Calculated properties

| crystal | space group | system | theory | remark | volume [Å³ per atom] | expt. |
|---|---|---|---|---|---|---|
| InGaP2 | P-421m | 2/2 superlattice | r2SCAN | - | 24.1 | - |
| CuScGaO4 | R3m | - | r2SCAN+U | - | 11.2 | - |
| cesium zirconium chloride (Cs2ZrCl6) | P-3m1 | +1% strain applied along the [1-100] axis | vdW-DF-cx | - | 30.2 | unstrained Cs2ZrCl6 (Fm-3m): volume = 31.31 Å³/atom (diffraction) |
| NaO2Cl | C2/c | +1% strain applied along the [001] axis | PBEsol | - | 15.1 | - |
| Al3GaTiO8 | Cm | - | r2SCAN | - | 10.5 | - |
| barium triselenide (BaSe3) | Pc | - | r2SCAN+rVV10 | - | 31.6 | BaSe3 (P-421m): volume = 28.15 Å³/atom (diffraction) |
| VW2O6 | P42/mnm | - | r2SCAN | - | 10.8 | - |
| Sc2MnNiAu8 | I4/mmm | - | r2SCAN+rVV10 | - | 17.0 | - |
| Y5ScPd6 | Immm | - | r2SCAN | - | 20.8 | - |
| TlLa(SO3)2 | C2/c | - | r2SCAN | - | 17.2 | - |
| LiRhO2 | I41/amd | - | r2SCAN | - | 9.5 | - |
| Nb5Te4 | I4/m | - | r2SCAN+rVV10 | - | 21.9 | volume = 21.63 Å³/atom (diffraction) |
| C14H12N2O4 | P-1 | at 1.5 GPa | rVV10 | doubtful: the cell's symmetry or starting geometry may have kept it from a lower structure | 8.5 | C14H12N2O4 (P-1) at ambient pressure: volume = 9.58 Å³/atom (150 K, diffraction) |
| Pb6SSe3Te2 | Pmm2 | - | PBEsol | - | 29.6 | - |
| LuCoGe2 | Cmcm | - | r2SCAN | - | 16.9 | - |
| SiH | R-3m | - | SevenNet-l3i5+D3(BJ) (machine-learned potential) | - | 14.3 | SiH (P-3m1): volume = 17.15 Å³/atom (diffraction) |
| YZrZn2 | P4/mmm | - | vdW-DF | - | 21.2 | - |
| RbUOSe2 | P21/m | - | r2SCAN+rVV10 | - | 28.8 | - |
| Cu3In(BO3)2 | R-3 | - | r2SCAN | - | 10.6 | - |
| LiAg2PCl6 | R3 | - | rev-vdW-DF2 | - | 31.8 | - |
| Cd4S2SeTe | P3m1 | - | MACE-MPA-0 (machine-learned potential) | - | 29.9 | - |
| double perovskite tricalcium tungstate | - | - | PET-MAD-S 1.6 (machine-learned potential) | - | 12.8 | volume = 12.91 Å³/atom (diffraction) |
| calcite (calcium carbonate) | - | under 5 GPa pressure | LDA | - | 11.1 | CaCO3 (R-3c) at ambient pressure: volume = 12.26 Å³/atom (diffraction) |
| CsBiCdCl6 | P312 | - | r2SCAN+rVV10 | - | 35.1 | - |
| Y7LuC3N | R3m | under 3 GPa pressure | BEEF-vdW | - | 21.2 | - |
| KGe2V3O9 | P63/mmc | - | r2SCAN+U | - | 13.7 | - |
| Ta2Ti2GeSi | P4mm | - | PET-OMAD-S (machine-learned potential) | - | 15.6 | - |
| Sc4AlB6 | Cmmm | - | r2SCAN | - | 11.6 | - |
| Ca2Pt3Si | R-3m | - | MS2 | - | 17.8 | - |
| In3GaSe4 | R3m | -1.6% strain applied along the [11-20] axis | HSE06+D3(BJ) | - | 26.7 | - |
| Li3V2(PO4)3 | P21/c | - | r2SCAN+U | - | 11.2 | volume = 11.17 Å³/atom (290 K, diffraction) |
| FrYbTe2 | R-3m | - | r2SCAN+rVV10 | - | 39.5 | - |